DFT results

Formula, Space group, System, Method, Remark, Result, experiment
kotulskite (palladium monotelluride), -, "+1.5% biaxial strain in the (0001) plane, other dimensions held", RPBE, -, D(E) averaged from about 0.2 eV below to about 0.2 eV above E_F 0.504 states/eV per atom; mean magnitude of the group velocity on the Fermi surface 5.956 10⁵ m/s, -
CsCl-type CuSc, -, -, optB88-vdW, -, D(E) averaged from about 0.2 eV below to about 0.2 eV above E_F 0.685 states/eV per atom; mean magnitude of the group velocity on the Fermi surface 4.855 10⁵ m/s, -
hcp hafnium metal, -, at 1.5 GPa, PBE, -, D(E) averaged from about 0.2 eV below to about 0.2 eV above E_F 0.781 states/eV per atom; mean magnitude of the group velocity on the Fermi surface 3.710 10⁵ m/s, -
YGa2, P6/mmm, at 1 GPa, PBEsol, -, "D(E) averaged from about 0.2 eV below to about 0.2 eV above E_F 0.415 states/eV per atom; mean magnitude of the group velocity on the Fermi surface 6.361 10⁵ m/s; directionally averaged bare plasma frequency 4.897 eV; ω_p (basal plane) 5.190 eV; free-carrier plasma energy in the c direction 4.250 eV; bulk resistivity × MFP, directional mean 14.29 10⁻¹⁶ Ω m²", -
Ba2Sn3, "Immm, #71", -, r2SCAN, -, D(E) averaged from about 0.2 eV below to about 0.2 eV above E_F 0.497 states/eV per atom, -
rock-salt tantalum monocarbide, -, -, r2SCAN, -, "D(E) averaged from about 0.2 eV below to about 0.2 eV above E_F 0.304 states/eV per atom; mean magnitude of the group velocity on the Fermi surface 9.963 10⁵ m/s; directionally averaged bare plasma frequency 8.449 eV; bulk resistivity × MFP, directional mean 6.980 10⁻¹⁶ Ω m²", plasma energy 7.9 eV (fit to optical phase data)
RuRhCo2(110) slab, "P4/mmm, #123", 3.7 Å film, PBE, -, D(E) averaged from about 0.2 eV below to about 0.2 eV above E_F 1.677 states/eV per atom; spin polarization near the Fermi level -11.81 %; largest atomic spin magnetic moment 1.665 μ_B, -
CoCuAl2, "Fm-3m, #225", -, PBEsol, -, D(E) averaged from about 0.2 eV below to about 0.2 eV above E_F 0.509 states/eV per atom; mean magnitude of the group velocity on the Fermi surface 5.606 10⁵ m/s; shear modulus (VRH average) 70.42 GPa; VRH Young's modulus 184.5 GPa; C11 203.3 GPa; C12 141.2 GPa, -
TiPdSi, "P4/nmm, #129", -, PW91, -, D(E) averaged from about 0.2 eV below to about 0.2 eV above E_F 0.732 states/eV per atom, -
CaScGeH, "P-6m2, #187", -, r2SCAN, -, D(E) averaged from about 0.2 eV below to about 0.2 eV above E_F 0.086 states/eV per atom, -
TiAlRu2, "P4/mmm, #123", -, PW91, -, D(E) averaged from about 0.2 eV below to about 0.2 eV above E_F 0.624 states/eV per atom; mean magnitude of the group velocity on the Fermi surface 3.846 10⁵ m/s, -
Zr2TaC3, "I4/mmm, #139", -, WC, -, D(E) averaged from about 0.2 eV below to about 0.2 eV above E_F 0.238 states/eV per atom, -
L12 ScPt3, Pm-3m, +1.5% uniaxial strain along [001], PBEsol, -, "D(E) averaged from about 0.2 eV below to about 0.2 eV above E_F 0.677 states/eV per atom; mean magnitude of the group velocity on the Fermi surface 3.897 10⁵ m/s; directionally averaged bare plasma frequency 4.851 eV; ω_p (basal plane) 4.868 eV; free-carrier plasma energy in the c direction 4.817 eV; bulk resistivity × MFP, directional mean 10.16 10⁻¹⁶ Ω m²", -
hcp Mg, P63/mmc, at 4 GPa, PBEsol, -, "D(E) averaged from about 0.2 eV below to about 0.2 eV above E_F 0.383 states/eV per atom; mean magnitude of the group velocity on the Fermi surface 9.763 10⁵ m/s; directionally averaged bare plasma frequency 7.666 eV; ω_p (basal plane) 7.515 eV; free-carrier plasma energy in the c direction 7.960 eV; bulk resistivity × MFP, directional mean 9.520 10⁻¹⁶ Ω m²", -
Al, Fm-3m, -1% biaxial strain in the (110) plane, r2SCAN, -, "D(E) averaged from about 0.2 eV below to about 0.2 eV above E_F 0.361 states/eV per atom; mean magnitude of the group velocity on the Fermi surface 15.01 10⁵ m/s; directionally averaged bare plasma frequency 12.39 eV; bulk resistivity × MFP, directional mean 5.326 10⁻¹⁶ Ω m²", "unstrained Al (Fm-3m): plasma energy 14.98 eV, product of resistivity and mean free path 7.6 10⁻¹⁶ Ω m² (single crystal, by Fuchs' model, residual resistivity against thickness)"
H-phase Ti2CS, -, -, PW91+SOC, -, D(E) averaged from about 0.2 eV below to about 0.2 eV above E_F 0.252 states/eV per atom, -
Mg2FeF6, "Fm-3m, #225", -, r2SCAN, -, D(E) averaged from about 0.2 eV below to about 0.2 eV above E_F 0.875 states/eV per atom; spin polarization near the Fermi level -93.84 %; largest atomic spin magnetic moment 3.883 μ_B, -
TaW3, "Pm-3m, #221", -, PBEsol, -, D(E) averaged from about 0.2 eV below to about 0.2 eV above E_F 1.338 states/eV per atom; mean magnitude of the group velocity on the Fermi surface 3.743 10⁵ m/s, -
CdSiSeTe2, -, "2D form, two layers, turned 180°, Te over Te", PBEsol, doubtful, D(E) averaged from about 0.2 eV below to about 0.2 eV above E_F 0.369 states/eV per atom, -
B2 ruthenium monoaluminide, -, -, PBEsol, -, D(E) averaged from about 0.2 eV below to about 0.2 eV above E_F 0.778 states/eV per atom; mean magnitude of the group velocity on the Fermi surface 5.671 10⁵ m/s; shear modulus (VRH average) 115.7 GPa; VRH Young's modulus 295.5 GPa; C11 340.9 GPa; C12 161.6 GPa, "shear modulus 106 GPa (polycrystal, experimental column of Table 8), Young's modulus 271 GPa (polycrystal, experimental column of Table 8)"
delta-AuSn, P63/mmc, -, PW91, -, D(E) averaged from about 0.2 eV below to about 0.2 eV above E_F 0.325 states/eV per atom; mean magnitude of the group velocity on the Fermi surface 11.53 10⁵ m/s, -
Pt (platinum), -, at 2.5 GPa, LDA, -, D(E) averaged from about 0.2 eV below to about 0.2 eV above E_F 1.716 states/eV per atom; mean magnitude of the group velocity on the Fermi surface 4.462 10⁵ m/s, -
L12 Pt3Sn, "Pm-3m, #221", +1% biaxial strain in the (001) plane, PBEsol, -, "D(E) averaged from about 0.2 eV below to about 0.2 eV above E_F 0.289 states/eV per atom; mean magnitude of the group velocity on the Fermi surface 3.238 10⁵ m/s; directionally averaged bare plasma frequency 2.306 eV; ω_p (basal plane) 2.201 eV; free-carrier plasma energy in the c direction 2.502 eV; bulk resistivity × MFP, directional mean 33.14 10⁻¹⁶ Ω m²", -
CdGa2Bi2, "Cmmm, #65", -, LDA, -, D(E) averaged from about 0.2 eV below to about 0.2 eV above E_F 0.496 states/eV per atom, -